[CAM-B3LYP] Li2TlGaSe4 (Fmm2) (remark: doubtful: it includes the strain energy of another functional's geometry): energy relative to the I-4 order = 14.29 meV/atom
[vdW-DF3-opt2] Cs3Bi2I6Cl3 (P-3m1): calculated band gap = 1.85 eV; vs observed: band gap = 2.07 eV
[r²SCAN+rVV10 with HSE06 band edges] fcc Ag (110)/tetragonal ZnSnAs2 (100) contact, coincidence cell 3 (remark: this method failed a lab check: a barrier's change between two metals on one substrate): electron barrier = 0.280 eV, hole barrier = 0.364 eV
[r²SCAN] AlB2-type UB2: volume = 11.1 Å³ per atom; vs observed: volume = 11.28 Å³/atom (diffraction)
[r²SCAN] Sc6GeAs2S3 (C2/m, no. 12): states at the Fermi level = 0.29 per eV per atom
[r²SCAN with HSE06 band edges] Ba3SrZn2W2O12 (R3m, no. 160), F_O defect, 9b site (0.17, 0.83, 0.58), under growth conditions most favorable to the defect (remark: further charges may be stable): formation energy with Fermi level in mid gap = -0.24 eV
[HISS] NbTiZnIn (P4mm), on the lattice of HfTiZnIn: density of states within about 0.2 eV of the Fermi level = 0.478 states/eV per atom, mean Fermi velocity = 4.499 10⁵ m/s
[r²SCAN shifted to the HSE06 gap] Na3Ag5Cl8 (R-3m): refractive index at long wavelengths = 1.86, electronic permittivity = 3.48, refractive index at 589 nm = 1.90, birefringence at long wavelengths = 0.005, birefringence at 589 nm = 0.006, Abbe number = 33
[r²SCAN] Mn3Pt (P-4m2): mean linear thermal expansion (100 K) = 8.8 ppm/K, mean linear thermal expansion (200 K) = 12.0 ppm/K, mean linear thermal expansion (300 K) = 12.8 ppm/K, mean linear thermal expansion (400 K) = 13.1 ppm/K, mean linear thermal expansion (500 K) = 13.3 ppm/K, mean linear thermal expansion (700 K) = 13.3 ppm/K
[r²SCAN with HSE06 band edges] CaCu2S2 (P-3m1), interstitial S (remark: further charges may be stable): emission width at 300 K (hole capture at charge -2) = 0.30 eV
[r²SCAN] SrMnZrN3 (P21/m, no. 11): electron density of states mass = 1.6 m_e, effective density of conduction states at 300 K = 5.3e+19 per cm³, distance to the next conduction band of its spin = 0.48 eV, hole mass = 0.91 m_e, hole density of states mass = 1.8 m_e, effective density of valence states at 300 K = 6.2e+19 per cm³
[PBEsol+D3(BJ)] AgAlSe2 (P3m1), -1% biaxial strain in the (0001) plane: calculated smallest direct gap = 0.859 eV; vs observed: unstrained AgAlSe2 (I-42d): band gap = 2.5 eV
[r²SCAN] Pd4Cu3Zn2 (P-3m1, no. 164): colour CIELAB (L*) = 82, colour CIELAB (a*) = 2, colour CIELAB (b*) = 6, colour CIELAB (C*) = 6
[HISS] MnB (Cmcm), +3% biaxial strain in the (001) plane, other dimensions held: density of states within about 0.2 eV of the Fermi level = 0.237 states/eV per atom, spin polarisation near the Fermi level = -23.03 %, largest spin moment on one atom = 3.090 μB
[r²SCAN+rVV10 shifted to the HSE06 gap] RbK3Na2As2 (P3m1, no. 156): refractive index at long wavelengths = 2.55, electronic permittivity = 6.50, refractive index at 589 nm = 3.15, birefringence at long wavelengths = 0.048, birefringence at 589 nm = 0.035, onset of direct absorption at 1 per μm = 0.98 eV
[r²SCAN] Y4RhS3 (Cmmm): mean Bader basin volume (Y) = 15.3 Å³, mean Bader basin volume (Rh) = 31.4 Å³, mean Bader basin volume (S) = 27.8 Å³
[r²SCAN+U] Li4PbMnO6 (C2): elastic constant (C46) = -29.2 GPa
[r²SCAN] Sc3ZrO (P4/mmm): elastic constant (C11) = 92.9 GPa, elastic constant (C12) = 70.9 GPa, elastic constant (C13) = 80.6 GPa, elastic constant (C33) = 139 GPa, elastic constant (C44) = 70.3 GPa, elastic constant (C66) = 68.8 GPa
[r²SCAN+rVV10] ScThI6 (P-31m): energy above hull = 10 meV/atom, cohesive energy = 3.80 eV/atom, density = 5.11 g/cm³, formation energy with spin-orbit coupling = -1.373 eV/atom
[DFT-LDA] ordered PbSe0.8Te0.2 (R3m, no. 160) (remark: doubtful: it includes the strain energy of another functional's geometry): formation energy = -0.31 eV per atom
[r²SCAN+U] MnPaTiO6 (C2/c, no. 15): formation energy = -3.00 eV per atom
[LDA+U] YUO4 (I41/amd, no. 141): magnetic moment = 0.17 μB per atom
[r²SCAN] Cd3Zn2S3Se2 (R3m, no. 160): hole mass (harmonic mean over directions) = 0.327 m_e
[HSE] CrCu2Pd (P4/mmm, no. 123), with the lattice vectors of CrPt2Pd: lowest optical phonon at the zone centre (negative if imaginary) = 117.6 cm⁻¹